First-principles data

## Sc5ZrP6 in C2/m
DFT-r2SCAN results
E_f: -1.69 eV per atom

## LiPtBr4 in P2_1/c
DFT-HSE06 results
calculated min. direct gap: 1.67 eV

## CaZrSe3 in Pnma
DFT (LDA) results
remark: doubtful: the gap is so narrow that the bands may be inverted
mh* (harmonic average over directions): 0.610 m_e

## Ca2InSbO6 in C2/m, antimony-121 Mössbauer spectra
DFT-r2SCAN results
chemical isomer shift of antimony with respect to InSb: 8.43 mm/s
antimony nuclear quadrupole coupling e²Qq: 0.48 mm/s
electric field gradient (EFG) Vzz at antimony nuclei: -1.10 ×10²¹ V/m²
antimony electric field gradient (EFG) asymmetry parameter: 0.72

## WMoRuRh in P4/mmm, superlattice with 4/4 periodicity
DFT-r2SCAN results
cell volume per atom: 14.7 Å^3/atom

## Ge3O4 in P42/mbc, at 600 K
DFT-r2SCAN results
phonon frequency below which 50% of the heat is carried for a grain size of 100 nm: 59 cm⁻¹
phonon frequency below which 90% of the heat is carried for a grain size of 100 nm: 297 cm⁻¹

## Nb3VW2 in P3m1
DFT-PBEsol results
aggregate compressional wave velocity VP: 4.976 km s⁻¹
polycrystalline transverse sound velocity: 2.096 km s⁻¹
θD from elastic constants: 279.7 K

## NbS3-I
HSE06 + SOC results
intrinsic Seebeck coefficient along the direction of highest electrical conductivity at 600 K: -979 uV/K
intrinsic Seebeck coefficient along the direction of highest electrical conductivity at 900 K: -707 uV/K
Seebeck coefficient S of the undoped material at 600 K along the axis of second-highest conductivity: -422 uV/K
Seebeck coefficient S of the undoped material at 900 K along the axis of second-highest conductivity: -295 uV/K
600 K undoped thermopower along the axis of third-highest σ: 644 uV/K
900 K undoped thermopower along the axis of third-highest σ: 493 uV/K

## CaRhP in I4_1md
DFT-r2SCAN results
DOS at EF: 0.50 per eV per atom

## SiPN3 in Cc
diffusion Monte Carlo on cohesion (with LDA's fixed nodes, against r2SCAN) results
DMC correction to E_coh: 0.01 eV per atom

## AlAsSe3 in C2/m
DFT-HSE06 results
calculated E_gap: 1.51 eV

## BaCu2O2 in I4_1/amd, rhenium atom occupying a copper lattice site (Re_Cu), substitution level 1/12
DFT (LDA) results
remark: doubtful: it includes the strain energy of another functional's geometry
energy of substitution: 3.16 eV

## Nb2CoIr9 in P4/mmm
DFT-r2SCAN results
number of electrons in occupied 4d states per Nb atom: 4.1
occupied Nb 4d band centre relative to EF: -3.73 eV
number of electrons in occupied 3d states per Co atom: 7.6
occupied Co 3d band centre relative to EF: -3.02 eV
number of electrons in occupied 5d states per Ir atom: 7.9
occupied Ir 5d band centre relative to EF: -3.54 eV

## Sb2O5 in Fdd2, +1% biaxial strain in the (001) plane
MGGAC results
calculated E_gap: 1.90 eV
experimental value: Sb2O5 (phase not stated): band gap = 3.0 eV (anodic passive film on the metal)

## baddeleyite-type ScOF
r2SCAN + SOC results
spin-orbit-induced spin splitting in the valence band: 0.00 meV
spin-splitting parameter α of the valence band: 0.00 eV Å
spin splitting of the conduction band: 0.00 meV
SOC-induced spin-splitting parameter α (conduction band): 0.00 eV Å

## Ta2CB in P-6m2
DFT (LDA) results
softest optical mode frequency at q = 0 (negative if unstable): 173.2 cm⁻¹

## Mg2Hg4SSe5 in P3m1
DFT-HSE06 results
calculated E_gap: 0.45 eV

## C20H20N4 in P-1
r2SCAN + SOC results
spin-orbit-induced spin splitting in the valence band: 0.00 meV
spin-splitting parameter α of the valence band: 0.00 eV Å
spin splitting of the conduction band: 0.00 meV
SOC-induced spin-splitting parameter α (conduction band): 0.00 eV Å

## Sr5Ga5Si in P-6m2
DFT-r2SCAN results
average net Bader charge per Sr atom: 1.26 e
average net Bader charge per Ga atom: -0.78 e
average net Bader charge per Si atom: -2.40 e

## ScPtCu2 in I4/mmm
DFT-r2SCAN results
cell volume per atom: 14.4 Å^3/atom

## HfSiO4 in I4_1/amd
DFT-r2SCAN results
Raman shift Δν̃ of the most intense peak: 1026 cm⁻¹
percentage contribution of the strongest mode to the total integrated Raman intensity: 31
Raman efficiency dS/dΩ of the most intense line: 64 ×10⁻⁹ per cm per sr
total Raman scattering efficiency: 210 ×10⁻⁹ per cm per sr
isotropic average of the electronic dielectric tensor: 3.70
experimental value: HfSiO4 (phase not stated): electronic permittivity = 3.8

## Hf2ZrNb in P4/mmm
DFT-r2SCAN results
Re εr at 633 nm wavelength: -7.4
imaginary part of the dielectric constant at a wavelength of 633 nm: 10

## chalcopyrite ZnSiP2 in I-42d
AM05 results
compression modulus: 91 GPa
experimental value: bulk modulus = 97.5 GPa (powder)

## Ti4NbC4 in I4/m, (110) face, top layer half a layer of Nb, then TiC
DFT-r2SCAN results
γ_surf: 2.88 J/m^2